DFT results

crystal & symmetry & functional & result & lab value \\
\hline
Zr$_2$Mn$_2$C$_3$ & No. 12 & r²SCAN & highest spin moment in any atom-centred sphere 2.53 μB & - \\
CrRh2Al8 & Immm & r²SCAN & highest spin moment in any atom-centred sphere 1.52 μB & - \\
Ti3Bi & Cmcm & r²SCAN & highest spin moment in any atom-centred sphere 0.86 μB & - \\
VCrAlC & No. 187 & r²SCAN & highest spin moment in any atom-centred sphere 1.40 μB; energy difference E$_{non}$-AM − E$_{AM}$ between the most stable non-altermagnetic and altermagnetic orders -137 meV per magnetic atom & - \\
EuCu2Ge2 & I4/mmm & r²SCAN & highest spin moment in any atom-centred sphere 6.73 μB & ordered moment = 6.7 μB (polycrystal, for Eu, 5 K, neutron powder diffraction) \\
AcCuIrO$_5$ & No. 2 & r2SCAN+U & highest spin moment in any atom-centred sphere 0.79 μB; energy difference E$_{non}$-AM − E$_{AM}$ between the most stable non-altermagnetic and altermagnetic orders -7.8 meV per magnetic atom & - \\
Sr2PaO4 & Pbam & r²SCAN & highest spin moment in any atom-centred sphere 0.65 μB; energy difference E$_{non}$-AM − E$_{AM}$ between the most stable non-altermagnetic and altermagnetic orders -6.3 meV per magnetic atom & - \\
cubic Laves phase YbFe2 & Fd-3m & r²SCAN & highest spin moment in any atom-centred sphere 2.70 μB; energy difference E$_{non}$-AM − E$_{AM}$ between the most stable non-altermagnetic and altermagnetic orders -198 meV per magnetic atom & - \\
CoGeOSe & No. 29 & r²SCAN & highest spin moment in any atom-centred sphere 2.22 μB; energy difference E$_{non}$-AM − E$_{AM}$ between the most stable non-altermagnetic and altermagnetic orders -17 meV per magnetic atom & - \\
La3Mn2Sn7 & Cmmm & r²SCAN & highest spin moment in any atom-centred sphere 3.54 μB & - \\
FeTi(PO$_4$)$_2$ & No. 11 & r2SCAN+U & highest spin moment in any atom-centred sphere 3.38 μB & - \\
Sr2FeOsO6 & Fm-3m & r2SCAN+U & highest spin moment in any atom-centred sphere 3.95 μB & - \\
MnCoRhZn & No. 216 & r²SCAN & highest spin moment in any atom-centred sphere 3.59 μB & - \\
TiCrGeC & No. 164 & r²SCAN & highest spin moment in any atom-centred sphere 2.06 μB & - \\
Rb2CoPd2S4 & Fmmm & r2SCAN+rVV10 & highest spin moment in any atom-centred sphere 1.08 μB & - \\
SnMnAgS4 & Imma, #74 & r²SCAN & highest spin moment in any atom-centred sphere 3.72 μB; average spin splitting within 1 eV below the valence band maximum 0.037 eV; mean spin splitting ⟨ΔE$_s$⟩ of the empty bands (lowest 1 eV) 0.043 eV; energy difference E$_{non}$-AM − E$_{AM}$ between the most stable non-altermagnetic and altermagnetic orders 12 meV per magnetic atom & - \\
RbAuNpTe$_3$ & No. 63 & r2SCAN+rVV10 & highest spin moment in any atom-centred sphere 3.37 μB & - \\
Ti$_2$CoNi & No. 123 & r²SCAN & highest spin moment in any atom-centred sphere 1.49 μB & - \\
CaMnRuAs2 & I-4m2 & r²SCAN & highest spin moment in any atom-centred sphere 3.43 μB & - \\
Mn$_5$Pd$_6$Au & No. 71 & r²SCAN & highest spin moment in any atom-centred sphere 4.18 μB & - \\
quaternary Heusler VFeCoAl & No. 216 & r²SCAN & highest spin moment in any atom-centred sphere 1.51 μB & - \\
CaY$_2$Ni & No. 123 & r²SCAN & highest spin moment in any atom-centred sphere 0.16 μB & - \\
Sc$_2$Fe$_3$Ge & No. 194 & r²SCAN & highest spin moment in any atom-centred sphere 2.47 μB; energy difference E$_{non}$-AM − E$_{AM}$ between the most stable non-altermagnetic and altermagnetic orders -328 meV per magnetic atom & - \\
Ba$_2$Mn(AsO$_4$)$_2$ & No. 2 & r2SCAN+U & highest spin moment in any atom-centred sphere 4.17 μB & - \\